[DFT (PBEsol)] monoclinic PtCo4Pd [#10]: polycrystalline longitudinal sound velocity = 5.629 km s⁻¹, transverse wave speed cT in a polycrystalline solid = 3.041 km s⁻¹, ΘD (elastic) = 439.4 K
[DFT (PBEsol)] tetragonal CaCoAuGe2 [#119]: polycrystalline longitudinal sound velocity = 4.268 km s⁻¹, transverse wave speed cT in a polycrystalline solid = 2.241 km s⁻¹, ΘD (elastic) = 285.6 K
[PET-OMat-S (machine-learned potential)] cubic KBaSb [#216]: polycrystalline longitudinal sound velocity = 2.997 km s⁻¹, transverse wave speed cT in a polycrystalline solid = 1.462 km s⁻¹, ΘD (elastic) = 135.1 K
[PET-OMat-S (machine-learned potential)] cubic CaAgBi [#216]: polycrystalline longitudinal sound velocity = 3.282 km s⁻¹, transverse wave speed cT in a polycrystalline solid = 1.789 km s⁻¹, ΘD (elastic) = 194.4 K; vs experimental value: CaAgBi (P63mc): Debye temperature = 185 K (single crystal, calorimetric, low-temperature Cp/T fit with T^3 and T^5 terms)